At the DD-RSH-CAM level, a vanadium atom occupying an In lattice site in In2MoO6 (space group P42/mnm) (remark: further charges may be stable) shows a (+2/+1) charge transition level above the VBM of 2.65 eV.
According to r2SCAN+rVV10, the (0 1 0) surface plane of C4H8Li2O8 (space group P-1) (half a layer of H termination above half a layer of Li, O, half a layer of H and O) has a Δz of surface H (positive away from the slab center) of -0.23 Å.
At the r2SCAN + spin-orbit coupling level, LaCo3Ni2 (space group P6/mmm) shows a local orbital moment on Co for spin quantisation along the c axis of 0.098 μ_B, a local orbital moment on Ni for spin quantisation along the c axis of 0.037 μ_B, a m_L(Co) with spins along the a direction of 0.078 μ_B and a m_L(Ni) with spins along the a direction of 0.041 μ_B.
According to HSE06 hybrid DFT, Mg2HgZn5S8 (space group P3m1) has an E_form of -1.01 eV per atom.
At the DFT-LDA level, L21 TiFe2Ge (remark: doubtful: the gap is so narrow that the bands may be crossed or inverted) shows a calculated band-gap energy of 0.04 eV.
At the r2SCAN meta-GGA level, Sc4Te3SeS3 (space group C2) shows a lowest zone-center optical phonon frequency (negative if imaginary) of 18.44 cm⁻¹, a relative permittivity ε_r (electronic contribution, averaged over directions) of 10.71 and a directionally averaged long-wavelength refractive index of 3.272.
At the r2SCAN+rVV10 level, Ga2TaNb2S6 (space group R32) shows a reflectivity for light of wavelength 450 nm of 40 %, a reflectivity for light of wavelength 550 nm of 38 %, a reflectivity for light of wavelength 633 nm of 37 % and a reflectivity for light of wavelength 650 nm of 36 %.
At the r2SCAN meta-GGA level, LaAg2 (space group Imma) shows an absorption cross section per particle volume (C_abs/V) for a small sphere immersed in water, 400 to 700 nm of 33 μm²/μm³ and an absorption cross section per particle volume (C_abs/V) for a small sphere immersed in water, 700 to 1350 nm of 4.3 μm²/μm³.
According to HSE06 hybrid DFT, TaPt2Se3 (space group P21/m) has a calculated fundamental gap including spin–orbit effects of 0.00 eV.
According to r2SCAN meta-GGA, Na3LiAg4F8 (space group C2/m) has a density-of-states mass of conduction electrons of 0.63 m_e, an electron effective density of states (Nc) at 300 K of 1.3e+19 cm^-3, an energy separation between the two lowest conduction bands of 3.77 eV, a hole effective mass m_p* of 11 m_e, a m_h* (DOS) of 15 m_e and an effective density of states in the valence band at 300 K of 1.5e+21 cm^-3.
At the r2SCAN meta-GGA level, MgCuIn4 (space group I4/mcm) shows a bare Drude plasma energy of 6.20 eV, a minimum principal-axis bare plasma energy ħω_p,min of 5.60 eV, a lowest bulk plasmon energy of 11.64 eV, a localized surface plasmon resonance quality factor −ε_1/ε_2 at 633 nm of 1.1, a solar absorptance α_s (opaque) of 19 % and a light transmittance τ_v of a 10 nm layer of 12 %.
According to r2SCAN meta-GGA, Au8Zn3In2 (space group Cmmm) has a real part of the dielectric function at 633 nm of -16 and an ε_2 at 633 nm of 11.
At the DFT (PBEsol) level, Rh2CdSn3 (space group Fmmm) shows a lowest zone-center optical phonon frequency (negative if imaginary) of -66.17 cm⁻¹.
At the HSE06 hybrid DFT level, AgMnP2S6 (space group C2) shows a calculated band-gap energy of 0.45 eV.
At the DFT-LDA level, Hf4FeZn3 (space group P4/mmm) (no spin) shows a density of states N(E) averaged over approximately E_F ± 0.4 eV of 0.619 states/eV per atom.
According to r2SCAN meta-GGA, K3MgPu2O9 (space group P-3m1) has a magnetic moment per atom of 0.07 μB per atom.
At the r2SCAN meta-GGA level, a neutral N vacancy in Sr2BN2F (space group Pnma) (site 4c at 0.32 0.25 0.73, N-rich) shows a defect formation energy without geometry optimisation of 4.27 eV and a change in total magnetic moment of 1 μ_B.
At the r2SCAN meta-GGA level, Ni3Pt5 (space group Cmmm) shows a magnetic moment per atom of 0.58 μB per atom.
At the HSE06 hybrid DFT level, strontium aluminum niobate (space group Fm-3m) ((001) biaxial strain, ε = +1.5%) shows an effective mass of electrons of 0.90 m_e.
At the DFT (PBEsol) level, Zr3As4 (space group I-43d) (-1.6% axial strain in the [001] direction) shows a volume per atom of 18.7 Å³/atom.
According to r2SCAN meta-GGA, Ir3Sn4 (space group R-3m) has a lattice constant a of 4.175 Å, a lattice parameter c of 28.36 Å, a ρ_calc of 12.23 g cm⁻³ and a ⟨d_NN⟩ of 2.683 Å.
At the r2SCAN+rVV10 level, melt-quenched amorphous NbLaTaSiOx (Nb:La:Ta:Si = 78:8:8:6) (remark: a learned potential made the glass) shows a density d of 4.56 g cm⁻³.
Experiment gives GeSe2 (P21/c) a band gap of 2.74 eV (at an unstated temperature). At the r2SCAN meta-GGA level, germanium diselenide (space group I-42d) shows a calculated band-gap energy of 1.99 eV.
At the DFT (PBEsol) level, Fr2SnCl4 (space group I4/mmm) shows a directionally averaged hole effective mass (harmonic mean) of 0.195 m_e, an isotropic shear modulus μ (Hill approximation) of 7.08 GPa, a Young's modulus (Voigt–Reuss–Hill average) of 18.90 GPa, a C11 of 42.41 GPa and a C12 of 5.56 GPa.